DFT results

Crystal & Symmetry & Case & Functional & Result & experiment \\
\hline
monoclinic KNiFe$_{2}$Cl$_{8}$ & C2/m & - & r2SCAN+U+rVV10 & formation energy relative to the convex hull 95 meV/atom; DOS at the Fermi level 0.62 per eV per atom; band-structure Sommerfeld coefficient γ$_{band}$ 17.4 mJ/(mol K²); crystal density 2.72 g/cm³ & - \\
rhombohedral Co$_{4}$GaGe$_{3}$ & R3 & - & r2SCAN, harmonic & r2SCAN vibrational entropy at 298 K 228.0 J/(mol K); max. phonon frequency at q = 0 (r2SCAN, without NAC) 299 cm⁻¹; r2SCAN imaginary soft-mode frequency (most negative value, 0 if none) 0 cm⁻¹; lowest zone-center optical phonon frequency from r2SCAN (imaginary modes shown as negative) 134 cm⁻¹; r2SCAN phonon frequency averaged over all modes 198 cm⁻¹; zero-point energy (ZPE) calculated with r2SCAN 36.8 meV/atom & - \\
L11 PtPd & - & - & GGA-PBEsol & lowest zone-center optical phonon frequency (negative if imaginary) 108.2 cm⁻¹; average linear thermal expansion coefficient at 300 K 9.122 10⁻⁶/K; linear thermal expansion coefficient perpendicular to the c axis at 300 K 7.941 10⁻⁶/K; c-axis coefficient of thermal expansion (CTE) at 300 K 11.48 10⁻⁶/K; average Grüneisen parameter at 300 K 2.414; C$_{p}$ at 300 K 51.22 J/(mol K) & - \\
monoclinic Co$_{6}$Pt$_{2}$Ni & C2/m & - & PBEsol+DMFT & coefficient of the T-linear term in the electronic heat capacity 142.20 mJ/(mol K²) & - \\
hexagonal Au$_{3}$Ni & P6$_{3}$/mmc & - & PBEsol+DMFT & coefficient of the T-linear term in the electronic heat capacity 11.036 mJ/(mol K²) & - \\
MnRh2O4 & Fd-3m & - & r2SCAN+U & vibrational entropy at 50 K 5.6 J/(mol K); vibrational entropy at 100 K 24.5 J/(mol K); vibrational entropy at 200 K 72.8 J/(mol K); vibrational entropy at 298 K 119.0 J/(mol K); vibrational entropy at 600 K 222.6 J/(mol K); vibrational entropy at 1000 K 308.0 J/(mol K) & - \\
tetragonal HfIn$_{2}$Ga & I4/mmm & - & r²SCAN & energy of cohesion 3.76 eV/atom; DOS at the Fermi level 0.25 per eV per atom; band-structure Sommerfeld coefficient γ$_{band}$ 2.40 mJ/(mol K²); crystal density 9.79 g/cm³; energy of formation including the spin-orbit interaction -0.265 eV/atom & - \\
AlB2-type VB2 & P6/mmm & - & PBEsol+DMFT & coefficient of the T-linear term in the electronic heat capacity 3.486 mJ/(mol K²) & Sommerfeld coefficient 4.83 mJ/(mol K²) \\
tetragonal CoNi$_{5}$Al$_{2}$ & I4/mmm & - & PBEsol+DMFT & coefficient of the T-linear term in the electronic heat capacity 67.200 mJ/(mol K²) & - \\
orthorhombic SrPdGa$_{4}$ & Pmma & - & r²SCAN & formation energy relative to the convex hull 114 meV/atom; energy of cohesion 3.34 eV/atom; DOS at the Fermi level 0.28 per eV per atom; band-structure Sommerfeld coefficient γ$_{band}$ 3.96 mJ/(mol K²); crystal density 6.50 g/cm³ & - \\
orthorhombic La$_{2}$S$_{3}$ & Pnma & - & r2SCAN+rVV10 & C$_{V}$ at 50 K 33.0 J/(mol K); C$_{V}$ at 100 K 76.0 J/(mol K); C$_{V}$ at 200 K 108.0 J/(mol K); C$_{V}$ at 298 K 116.5 J/(mol K); C$_{V}$ at 600 K 122.5 J/(mol K); C$_{V}$ at 1000 K 124.0 J/(mol K) & La2S3 (phase not stated): heat capacity 28.894 cal/(mol K) (298 K) \\
WC-type RuB & - & -1.6% strain applied along the [11$\bar{2}$0] axis & PBEsol+DMFT & coefficient of the T-linear term in the electronic heat capacity 1.358 mJ/(mol K²) & - \\
Ca5In2Si2 & Cmce & - & r²SCAN & formation energy relative to the convex hull 75 meV/atom; energy of cohesion 3.23 eV/atom; DOS at the Fermi level 0.63 per eV per atom; band-structure Sommerfeld coefficient γ$_{band}$ 13.32 mJ/(mol K²); crystal density 3.19 g/cm³ & - \\
tetragonal LaMnNP & P4/nmm & (001) plane strained biaxially by +3%, remaining dimensions unchanged & PBEsol+DMFT & coefficient of the T-linear term in the electronic heat capacity 16.960 mJ/(mol K²) & - \\
orthorhombic Cd$_{3}$Be$_{2}$O$_{5}$ & Pca2$_{1}$ & - & PET-MAD, harmonic, on a structure that the potential relaxed and DFT didn't & MLIP ratio of the top to the bottom of the first phonon gap (1 if gapless) 1; vibrational zero-point energy calculated with a machine learning force field 70.9 meV/atom; MLIP vibrational entropy S$_{vib}$ at 298 K 194 J/(mol K) & - \\
orthorhombic LaIrSn$_{2}$ & Cmcm & - & r²SCAN & formation energy relative to the convex hull 13 meV/atom; energy of cohesion 5.16 eV/atom; DOS at the Fermi level 0.44 per eV per atom; band-structure Sommerfeld coefficient γ$_{band}$ 4.16 mJ/(mol K²); crystal density 9.41 g/cm³; energy of formation including the spin-orbit interaction -0.759 eV/atom & - \\
tetragonal ScFeNi2C & P4/mmm, tetragonal & - & r²SCAN & formation energy relative to the convex hull 138 meV/atom; energy of cohesion 5.33 eV/atom; DOS at the Fermi level 0.51 per eV per atom; band-structure Sommerfeld coefficient γ$_{band}$ 5.95 mJ/(mol K²); crystal density 6.67 g/cm³ & - \\
RbCd2F6 & P-31m & - & r²SCAN & formation energy relative to the convex hull 92 meV/atom; energy of cohesion 3.16 eV/atom; DOS at the Fermi level 0.50 per eV per atom; band-structure Sommerfeld coefficient γ$_{band}$ 10.53 mJ/(mol K²); crystal density 4.03 g/cm³ & - \\
monoclinic Fe$_{3}$Sn$_{6}$Ge & C2/m & double counting: fixed, bands: r2scan, kelvin: 600 & r2SCAN+DMFT at 600 K with a fixed double counting & magnetic-ion contribution to the states at the poorer edge of the DMFT gap (0 if there is no gap or a wide band sets it) 0.00 %; electronic heat capacity coefficient by DMFT 49 mJ/(mol K²) & - \\
orthorhombic BaZnInGa$_{2}$ & Imm2 & - & r²SCAN & formation energy relative to the convex hull 30 meV/atom; energy of cohesion 2.76 eV/atom; DOS at the Fermi level 0.38 per eV per atom; band-structure Sommerfeld coefficient γ$_{band}$ 4.50 mJ/(mol K²); crystal density 6.37 g/cm³ & - \\
zircon-type TmCrO$_{4}$(110) surface & - & 5.0 Å thick film & PBEsol+DMFT & coefficient of the T-linear term in the electronic heat capacity 35.334 mJ/(mol K²) & - \\
tetragonal Mg$_{2}$Rh$_{5}$ZnAs$_{2}$ & P4/mbm & - & r²SCAN & formation energy relative to the convex hull 79 meV/atom; energy of cohesion 4.29 eV/atom; DOS at the Fermi level 0.27 per eV per atom; band-structure Sommerfeld coefficient γ$_{band}$ 6.5 mJ/(mol K²); crystal density 8.50 g/cm³ & - \\
orthorhombic Dy$_{2}$Rh$_{3}$Ge$_{5}$ & Ibam & - & r²SCAN & formation energy relative to the convex hull 0.0 meV/atom; DOS at the Fermi level 0.45 per eV per atom; band-structure Sommerfeld coefficient γ$_{band}$ 10.6 mJ/(mol K²); crystal density 9.39 g/cm³ & - \\
orthorhombic WO$_{2}$ & Pna2$_{1}$ & - & r2SCAN+U, harmonic, at constant volume & harmonic isochoric heat capacity at 298 K from r2SCAN with a Hubbard U correction 53.7 J/(mol K) & WO2 (P21/c): heat capacity 56.1 J/(mol K) (298.15 K, evaluated compilation) \\